Measured properties

Experiments find that Mo3P (I-42m, Z = 8, 173 K, diffraction) has a unit cell volume of 462.6 Å³.

Experiment gives Mg3P2 (cubic, Ia-3, Z = 16) a unit cell volume of 1743 Å³.